| compound | space group | system | functional | Sommerfeld parameter γ [mJ/(mol K²)] | experiment |
|---|---|---|---|---|---|
| Ti₂CoSb | P2₁/m | - | PBEsol+DMFT | 9.772 | - |
| LaFe₂Ga | P6₃/mmc | cell parameters taken from LaFe₂Si | PBEsol+DMFT | 96.64 | - |
| Ti₂Co | I4/mmm | +2.4% axial strain along [110] at fixed cross-section | PBEsol+DMFT | 9.651 | Ti2Co (Fd-3m): Sommerfeld coefficient = 5.85 mJ/(mol K²) (by heat capacity, on a single crystal) |
| ZrVS₄ | P2/m | - | PBEsol+DMFT | 23.052 | - |
| CoMoP2 | P63/mmc | (11-20) surface, 8.2 Å film | PBEsol+DMFT | 8.524 | - |
| zinc-blende NiN | - | - | PBEsol+DMFT | 5.208 | - |
| TiMnSb | P4/nmm | +2.25% shear deformation between [001] and [100] | PBEsol+DMFT | 5.277 | - |
| Nb₂CN | P6₃/mmc | - | PBEsol+DMFT | 3.480 | - |
| Rh₆PdPt | Cmmm | - | PBEsol+DMFT | 36.256 | - |
| V₂MoO₆ | P-31m | - | PBEsol+DMFT | 79.506 | - |
| ReFe₆Ge₆ | P6/mmm | - | PBEsol+DMFT | 241.2 | - |
| TaCo₆Ti₅ | Cmmm | - | PBEsol+DMFT | 64.72 | - |
| CuFe₂Se₄ | C2/m | - | PBEsol+DMFT | 114.94 | - |
| Ca₂Cu₃NiAs₄ | P-4m2 | - | PBEsol+DMFT | 11.48 | - |
| Rh₂Cu₃ | R-3m | - | PBEsol+DMFT | 25.485 | - |
| Pd₂Se₃ | R-3c | (0001) facet, 8.2 Å thin film | PBEsol+DMFT | 18.310 | - |